- Hf7ZrO16 (space group I-4m2): DFT-r2SCAN centre of the most intense infrared absorption band 463 1/cm, intensity of the strongest IR band 9702 km/mol, ΣI_IR 25637 km/mol, maximum polar-mode LO frequency ωLO 727 1/cm
- monoclinic Li4RhSnO6 (space group C2): DFT-r2SCAN total magnetic moment per atom 0.00 μB per atom
- V3Zn (space group Cmmm): DFT-r2SCAN (remark: metallic, and in good metals electrons carry most of the heat) Wiedemann–Franz electronic thermal conductivity at 300 K 26 W/mK, ratio of bulk modulus to shear modulus 2.61, vl 5.26 km s⁻¹, transverse sound velocity 2.65 km s⁻¹, average sound velocity 2.97 km s⁻¹, T_Debye 372 K, amorphous limit of the lattice thermal conductivity 1.0 W/mK
- Na6CoBr8 (space group R-3m): r2SCAN+U+rVV10 average on-site plus induced spin moment μs per Co 3 μ_B
- hexagonal ZrBeSi (space group P6_3/mmc): HSE06 + SOC intrinsic Saa(300 K) -18 μV K⁻¹, intrinsic Saa(600 K) -16 μV K⁻¹, intrinsic Saa(900 K) -13 μV K⁻¹, undoped thermopower at 300 K with ∇T along c -8 μV K⁻¹, undoped thermopower at 600 K with ∇T along c -16 μV K⁻¹, undoped thermopower at 900 K with ∇T along c -24 μV K⁻¹
- B2Al2NP3 (space group P3m1), -0.5% uniaxial strain along [11-20]: PET-OMat-S (machine-learned potential) volume 13.5 Å³/atom
- YV6Sn4Ge2 (space group P6/mmm): DFT-r2SCAN ħω_p (intraband, unscreened) 2.34 eV, ħω of the lowest plasmon 17.08 eV, fraction of incident sunlight absorbed by an opaque specimen 49 %, light transmittance τv of a 10 nm layer 22 %, mean interband ε″ (800–2500 nm) 28
- chalcopyrite MgSnAs2: ensemble Monte Carlo (on r2SCAN's valleys corrected by HSE06) average electron velocity over the first 50 nm at 100 kV/cm and 600 K 2.98 10⁷ cm/s, 600 K electron drift velocity under an applied field of 100 kV/cm 0.34 10⁷ cm/s
- tetragonal InPS4 (space group I-4), using the r²SCAN-relaxed structure: HISS calculated band gap Eg 4.01 eV; vs measured: band gap = 3.44 eV
- high-BaSi2O5: r2SCAN shifted to the HSE06 gap refractive index in the long-wavelength limit 1.60, high-frequency dielectric constant 2.57, n at 589 nm 1.61, birefringence in the long-wavelength limit 0.022, Δn(589 nm) 0.022, Abbe number 70; vs measured: BaSi2O5 (amorphous): refractive index = 1.61 (at 589 nm, glass)
- iridium(001) on top of ε-TaN-structured tantalum nitride (10−11): r2SCAN+rVV10 separation between the metal and substrate slabs 1.53 Å
- LaPt2 contact to β-Ga2O3(100): DFT-r2SCAN interface energy -1.66 J/m^2